DFT results

Crystal  Space group  System  Method  Remark  Result  experimental value
Al1 Li2 Pt1  F-43m, No. 216  -  r²SCAN  -  compression modulus 92 GPa  -
Fm-3m LiBr(100) on Cmce BaSiN2(010)  -  -  r2SCAN+rVV10  -  work of separation per unit area 0.393 J m-2; shortest interatomic distance across the interface 1.97 angstrom; interfacial dipole 1.51 eV  -
Ag2 Ba8 Ge1  Cm, No. 8  -  r²SCAN  -  avg. Bader charge (Ba) 0.71 e; avg. Bader charge (Ag) -1.74 e; avg. Bader charge (Ge) -2.20 e  -
Zr4AgCu  P4/mmm  -  r²SCAN  -  density ρ 7.313 g/cc; average nearest-neighbour interatomic distance 2.938 angstrom; cell length a 3.242 angstrom; lattice parameter c 11.59 angstrom; average of the 8 shortest interatomic distances from the Ag site 3.024 angstrom  -
rubidium neodymium tetraphosphate  P21/c, No. 14  -  r²SCAN  -  formation energy per atom -2.7 eV atom⁻¹  -
Na2Cu3Ge4O12  P-1  -  r2SCAN+U  -  convex hull distance ΔE_hull 20 meV atom⁻¹; density ρ 4.67 g/cc  -
Mg2 Sr1 Y1  P4/mmm, No. 123  -  BLYP  -  in-plane ρλ product 15.55 10⁻¹⁶ Ω m²; ρλ product along [001] 29.03 10⁻¹⁶ Ω m²  -
cubic BP(110)/cubic AlP(100) interface, coincidence cell 2  -  -  r2SCAN+rVV10  -  shortest interatomic distance across the interface 1.96 angstrom; interfacial dipole -0.767 eV  -
Ag1 Bi1 F6 Zn1  P-31c, No. 163  -  r²SCAN  -  Vzz(Ag) 3.23 ×10²¹ V/m²; ηQ(Ag) 0.00; Vzz(Bi) 18.8 ×10²¹ V/m²; ηQ(Bi) 0.00; unsigned quadrupole coupling constant (QCC) of Bi 192 MHz; highest ν_NQR(Bi) 32.0 MHz  -
BaBiF6  R-3m  -  GGA-PBEsol  -  atomic volume 16 A^3/atom  -
Ca2 In1  Pnma, No. 62  -  r²SCAN  -  atomic volume 32 A^3/atom  volume 32.53 Å³/atom (diffraction)
Ge2 N2 O1  Cmc21, No. 36  -  HSE  -  calculated direct gap Eg^dir 4.56 eV; calculated band-gap energy (incl. SOC) 4.43 eV  -
N6 Sr5 Ti2  C2/c, No. 15  Ti_i center  DD-RSH-CAM  further charges may be stable  (+4/+3) defect level above the top of the valence band 1.66 eV; (+4/+3) defect level below the bottom of the conduction band 1.42 eV; (+3/+2) defect level above the top of the valence band 2.29 eV; (+3/+2) defect level below the bottom of the conduction band 0.79 eV; (+2/0) defect level above the top of the valence band 2.64 eV; (+2/0) defect level below the bottom of the conduction band 0.44 eV  -
Li2Mg2Si4O11  P-1  at 300 K  r²SCAN  -  cubic anharmonic force as a percentage of the harmonic force at classical thermal displacements 13; percent 4-phonon contribution to τ⁻¹ of heat-carrying phonons 18; percentage of lattice thermal conductivity from wave-like tunnelling 41  -
Hg1 Se2 Zn1  Pna21, No. 33  -  r2SCAN+rVV10  -  F_vib including zero-point energy at 50 K 22 meV atom⁻¹; F_vib including zero-point energy at 100 K 14 meV atom⁻¹; F_vib including zero-point energy at 200 K -14 meV atom⁻¹; F_vib including zero-point energy at 298 K -53 meV atom⁻¹; F_vib including zero-point energy at 600 K -218 meV atom⁻¹; F_vib including zero-point energy at 1000 K -496 meV atom⁻¹  -
Cu2 Sn1 Ti1  I4/mmm, No. 139  on the lattice of TiPd2Sn  WC  -  density of states N(E) averaged over approximately EF ± 0.2 eV 0.827 states/eV per atom; average Fermi velocity 3.178 10⁵ m/s  -
Ag5Al  C2/m  -  r²SCAN  -  single-crystal elastic constant C46 -17.5 GPa  -
Ba4RhNBr2  P2/m  -  r2SCAN+rVV10  -  shortest Ba–N distance 2.76 angstrom; shortest Ba–Rh distance 2.96 angstrom; shortest Ba–Br distance 3.38 angstrom  -
La2Y3Ni2  C2/m  -  r²SCAN  -  number of electrons in occupied 5d states per La atom 2.5; DOS-weighted average of E − EF over occupied La 5d states -1.36 eV; number of electrons in occupied 4f states per La atom 0.1; DOS-weighted average of E − EF over occupied La 4f states -1.16 eV; number of electrons in occupied 4d states per Y atom 2.0; DOS-weighted average of E − EF over occupied Y 4d states -1.46 eV  -
CaTiO3  Imma  neutral Ti vacancy, 40-atom cell  r²SCAN  doubtful: the moment doesn't fit the electron count, so bands are partly filled on this k-mesh  net spin magnetisation per cell 3.827 Bohr magnetons; largest local magnetic moment (spin contribution) 0.709 Bohr magnetons  -
(110) Al1 Rh4 surface  I4/m, No. 87  16.9 Å film  EV93  -  density of states N(E) averaged over approximately EF ± 0.2 eV 1.147 states/eV per atom  -
Ni2 Sc3 Zn1  P4/mmm, No. 123  -  HSE  -  density of states N(E) averaged over approximately EF ± 0.2 eV 0.472 states/eV per atom  -
C1 Ru3 Zr1  Pm-3m, No. 221  Ti_Zr center, 1 in 8  HSE  -  density of states N(E) averaged over approximately EF ± 0.4 eV 0.216 states/eV per atom  -
CuC6O4N8H4  P-1, No. 2  -  r2SCAN+rVV10  -  convex hull distance ΔE_hull 574 meV atom⁻¹; atomisation energy per atom 4.69 eV atom⁻¹; density ρ 2.14 g/cc  -
As4 Ga1 In1 Mn3  Pm, No. 6  -  r2SCAN+rVV10  -  density ρ 6.15 g/cc; energy above the convex hull of competing phases 45 meV atom⁻¹; atomisation energy per atom 3.51 eV atom⁻¹; N(EF) 0.32 per eV per atom  -
Ge2 Si1  Imm2, No. 44  -  GFN1-xTB (tight binding)  -  lowest q = 0 optical phonon frequency ν_opt (minus sign if imaginary) 72.67 1/cm  -
hexagonal antiperovskite Ba3SbN  P63/mmc  -  r2SCAN+rVV10  -  maximum phonon wavenumber 453 1/cm; average phonon frequency 125 1/cm; Debye temperature from the first moment of the phonon density of states 240 K; width of the largest phonon bandgap 43 1/cm; zero-point vibrational energy (ZPVE) 23.3 meV atom⁻¹; isochoric specific heat capacity (298 K) 0.217 J g⁻¹ K⁻¹  -
B2 Mn1 Ti2  P4/mbm, No. 127  -  r²SCAN  -  partial DOS of Ti 3d states at EF per eV and Ti atom 0.25; partial DOS of Mn 3d states at EF per eV and Mn atom 0.55; partial DOS of B 2p states at EF per eV and B atom 0.085  -
Cl4 Np1 S4  C2/m, No. 12  -  HSE  -  calculated band gap Eg 0.8 eV  -
Ta3Fe8In  P3m1  -  r²SCAN  -  calculated band gap Eg 0.0 eV  -
Ag2 Mg3 Y3 Zn1  P-62m, No. 189  -  r²SCAN  -  DOS at the Fermi level 0.68 per eV per atom  -
K2NiF4-type Ca2SiO4  I4/mmm  (100) surface, 3.6 Å film  r²SCAN  -  surface ionization potential (IP) 4.5 eV  -